Calculated properties

* NH<sub>4</sub>FeMo<sub>2</sub>O<sub>8</sub> in Pnma, No. 62: r2SCAN+U volume 11.5 Å³ per atom; vs lab value: volume = 11.49 Å³/atom (293 K, diffraction)
* SrBi<sub>2</sub>TiO<sub>6</sub> in R3, No. 146: r²SCAN volume 14.9 Å³ per atom
* WV<sub>2</sub> in Fd-3m, No. 227: mBEEF volume 13.9 Å³ per atom
* ordered ScAl<sub>0.5</sub>In<sub>0.5</sub> in Fm-3m, No. 225: HISS volume 20.7 Å³ per atom
* BiSb<sub>3</sub>S<sub>6</sub> in P2<sub>1</sub>/m, No. 11: r2SCAN+rVV10 volume 25.0 Å³ per atom
* CaSn<sub>2</sub>N<sub>2</sub> in R-3m, No. 166: LDA volume 17.5 Å³ per atom
* Bi<sub>2</sub>ZnTiO<sub>6</sub> in Amm2, No. 38: r²SCAN volume 13.9 Å³ per atom
* TiFeGe<sub>2</sub> in Pbam, No. 55: r²SCAN volume 14.4 Å³ per atom
* Zr<sub>12</sub>In<sub>3</sub>Bi in Pmmm, No. 47: r²SCAN volume 22.7 Å³ per atom
* Hf2Mn3Al in P63/mmc: r²SCAN volume 16.2 Å³ per atom
* Rb<sub>2</sub>HgGeBr<sub>6</sub> in R-3, No. 148: r2SCAN+rVV10 volume 32.6 Å³ per atom
* Zn<sub>3</sub>Cu<sub>3</sub>S<sub>5</sub>Se in P1, No. 1: GGA-PBEsol volume 18.5 Å³ per atom
* NaGaGeSeS<sub>3</sub> in P1, No. 1: r²SCAN volume 25.1 Å³ per atom
* MgPt5Sn in P4/mmm: HISS volume 16.7 Å³ per atom
* V<sub>6</sub>RuPd in Pm-3, No. 200: LDA volume 12.9 Å³ per atom
* Mg<sub>4</sub>ZrZn<sub>5</sub> in P4/mmm, No. 123: r²SCAN volume 17.4 Å³ per atom